DFT results

With DFT-HSE06, we obtain for Cu1 O3 Se1 in C2/m a size of the largest magnetic moment inside any copper atomic sphere of 0.73 Bohr magnetons. In experiments on Cu1 O3 Se1 (monoclinic, P21/c), the ordered moment is 0.73 μB (for Cu, 1.5 K, neutron diffraction).

Calculations on Ag1 Cd2 O8 P2 in P-1 with DFT-HSE06 yield a size of the largest magnetic moment inside any silver atomic sphere of 0.54 Bohr magnetons.

Calculations on Pb2CrTaO6 in Fm-3m with DFT-HSE06 yield a size of the largest magnetic moment inside any chromium atomic sphere of 2.43 Bohr magnetons.

Calculations on Br1 Cl1 O1 Ru1 in Imm2 with DFT-HSE06 yield a size of the largest magnetic moment inside any ruthenium atomic sphere of 0.79 Bohr magnetons.

With DFT-HSE06, we obtain for CoMnAsO6 in C2/c a size of the largest magnetic moment inside any cobalt atomic sphere of 3.14 Bohr magnetons, a size of the largest magnetic moment inside any manganese atomic sphere of 2.56 Bohr magnetons and a size of the largest magnetic moment inside any oxygen atomic sphere of 0.11 Bohr magnetons.

Calculations on Br4 In1 V1 in C2/m with DFT-HSE06 yield a size of the largest magnetic moment inside any vanadium atomic sphere of 2.51 Bohr magnetons, a size of the largest magnetic moment inside any indium atomic sphere of 0.29 Bohr magnetons and a size of the largest magnetic moment inside any bromine atomic sphere of 0.13 Bohr magnetons.

With DFT-HSE06, we obtain for PbCo(SeO3)2 in Pna21 a size of the largest magnetic moment inside any cobalt atomic sphere of 2.62 Bohr magnetons.

With DFT-HSE06, we obtain for AgMgPt2O6 in Cmmm a size of the largest magnetic moment inside any silver atomic sphere of 0.45 Bohr magnetons and a size of the largest magnetic moment inside any oxygen atomic sphere of 0.12 Bohr magnetons.

With DFT-HSE06, we obtain for Ce1 Cl6 Mg1 Rb1 in P-31c a size of the largest magnetic moment inside any cerium atomic sphere of 0.98 Bohr magnetons.

With DFT-HSE06, we obtain for Ag6 F12 Mg1 in R-3 a size of the largest magnetic moment inside any silver atomic sphere of 0.44 Bohr magnetons and a size of the largest magnetic moment inside any fluorine atomic sphere of 0.16 Bohr magnetons.

With DFT-HSE06, we obtain for Ce2 Hf1 N5 Ti1 in Cmc2$_1$ a size of the largest magnetic moment inside any cerium atomic sphere of 0.85 Bohr magnetons.

With DFT-HSE06, we obtain for LiMgMoF6 in P-31c a size of the largest magnetic moment inside any molybdenum atomic sphere of 1.76 Bohr magnetons.